First-principles data

MnRh14Pt (P4/mmm); r²SCAN; volume: 13.8 Å³ per atom
Al$_{15}$Ga$_4$Zn (P4/mmm); r²SCAN; volume: 16.0 Å³ per atom
CaLi$_2$Br$_4$ (C2/m); r²SCAN; volume: 28.7 Å³ per atom
Ga$_9$Rh$_2$Sr (P6/mmm); r²SCAN; volume: 18.5 Å³ per atom
Os$_2$ReTiZrSc (P4mm); r²SCAN; volume: 16.4 Å³ per atom
Cs$_2$O$_8$IBr (I$\bar{4}$m2); HSE06; volume: 22.1 Å³ per atom
AlGa$_3$P$_2$Sb$_2$ (Cmm2); r²SCAN; volume: 24.4 Å³ per atom
metatelluric acid (P2$_1$/c); r²SCAN+D4; volume: 9.7 Å³ per atom
VWSi$_2$ (P4mm); HSE06; volume: 13.3 Å³ per atom
In$_2$SSe$_2$ (Cc); PBEsol; volume: 27.9 Å³ per atom
Ru$_2$BaSb$_2$ (I4/mmm); r²SCAN; volume: 24.6 Å³ per atom
α-manganese molybdate (C2/m); r²SCAN0; volume: 14.2 Å³ per atom [experiment: volume = 14.23 Å³/atom (diffraction)]
ZnAg$_2$La$_6$ (P$\bar{3}$m1); r²SCAN; volume: 30.5 Å³ per atom
In$_2$B$_2$Al$_3$As$_7$ (R3m); LDA; volume: 21.2 Å³ per atom
AlCa$_4$Si$_3$ (P$\bar{1}$); r²SCAN; volume: 24.9 Å³ per atom
SnZnSc$_2$O$_6$ (R3); r²SCAN+D3(BJ); volume: 11.5 Å³ per atom
ordered Mg$_{0.4}$Cd$_{0.6}$S (R3m); PET-OMat-S (machine-learned potential); volume: 24.9 Å³ per atom
Sc5Ga4Al (P4/mmm); r²SCAN; volume: 18.7 Å³ per atom
indium monotelluride (Fmm2); optPBE-vdW; volume: 38.6 Å³ per atom [experiment: InTe (Fm-3m): volume = 29.22 Å³/atom (diffraction)]
BiIrY (P$\bar{6}$2m); r²SCAN; volume: 22.4 Å³ per atom
Pb6Zn2TeSSe6 (I4mm); r²SCAN; volume: 27.7 Å³ per atom
VKBr$_4$Cl$_2$ (I$\bar{4}$m2); r²SCAN; volume: 31.3 Å³ per atom
FeMn$_3$Ge$_4$ (R3); r²SCAN; volume: 13.6 Å³ per atom
SnV$_8$Hf$_3$ (P3m1); r²SCAN; volume: 16.4 Å³ per atom
spinel Sc$_2$ZnS$_4$; rev-vdW-DF2; volume: 20.5 Å³ per atom
ZnCuSr$_2$ (P6$_3$/mmc); r²SCAN+rVV10; volume: 32.2 Å³ per atom
In$_2$Cu$_2$SeS$_3$ (C2); r²SCAN; volume: 22.0 Å³ per atom
Ta$_8$CN$_7$ (Fm$\bar{3}$m); r²SCAN; volume: 10.7 Å³ per atom
PbCdLa (P6$_3$mc); AM05; volume: 28.2 Å³ per atom
LuScSe4 (P4mm), 3 + 3 superlattice; PET-OMat-S (machine-learned potential); volume: 21.3 Å³ per atom
PaThSi$_2$O$_8$ (I$\bar{4}$m2); r²SCAN; volume: 13.3 Å³ per atom
Ba2LaAl2As4 (C2/m); r²SCAN+rVV10; volume: 27.5 Å³ per atom